r2SCAN predicts that BaSnV₂O₈ in P3̄ has an average partial charge on barium by Bader partitioning of 1.69 e, an average partial charge on tin by Bader partitioning of 2.68 e, an average partial charge on vanadium by Bader partitioning of 2.27 e and an average partial charge on oxygen by Bader partitioning of -1.11 e.

r2SCAN gives Zn₃GeAl in P6₃mc an E_form of 0.2 eV/atom.

r²SCAN+rVV10 predicts that BaCuNpSe₄ in P2₁/m has a mean Bader basin volume V_Bader of Ba of 26.4 Å³, a mean Bader basin volume V_Bader of Cu of 13.4 Å³, a mean Bader basin volume V_Bader of Np of 20.3 Å³ and a mean Bader basin volume V_Bader of Se of 29.2 Å³.

r2SCAN gives β-silicon nitride (sheared by +2.25% between the [0001] and [112̄0] axes) (remark: without LO-TO splitting) an ω_max(Γ) of 1069 1/cm. In experiments on unstrained Si3N4 (beta, P63/m), the highest zone-centre phonon is 1045 cm⁻¹ (ceramic, 300 K, micro-Raman).

r²SCAN with HSE06 band edges gives a S_F center in Ba₂TiOF₆ in Cc (at (0.06, 0.41, 0.18), Wyckoff 4a) (remark: further charges may be stable) a N_unpaired (q = +3) of 0.00, a N_unpaired (q = +2) of 1, a N_unpaired (q = +1) of 0.00 and a N_unpaired (q = -1) of 0.00.

r²SCAN+rVV10 predicts that Ca₂CuSb₂ in Cmc2₁ has a resistivity × MFP, worst axis of 51.2 ×10⁻¹⁶ Ω m².

r²SCAN+rVV10 predicts that lanthanum diantimonide (LaSb₂) in Cmce has a mean Bader basin volume V_Bader of La of 23.4 Å³ and a mean Bader basin volume V_Bader of Sb of 34.3 Å³.

PET-MAD-S 1.6 (machine-learned potential) predicts that WTiRu₆ in P6̄m2 (remark: without LO-TO splitting) has an ω_max(Γ) of 251 1/cm.

PBE+D3 predicts that perovskite holmium cobaltite has an E_form of -2.4 eV/atom.

r²SCAN+rVV10 predicts that La₂Ir₂Te in P6₃/mmc has a tellurium 5s occupation number per atom of 1.7, a mean energy of the filled tellurium 5s states measured from the Fermi level of -11.22 eV, a tellurium 5p occupation number per atom of 4.6 and a mean energy of the filled tellurium 5p states measured from the Fermi level of -2.83 eV.

r2SCAN predicts that HfZrN₂ in P6₃/mmc has a total magnetic moment per atom of 0.0 μB per atom.

optB88-vdW gives NbZr₂Te₃SSe₂ in Cm a calculated bandgap energy of 0.0 eV.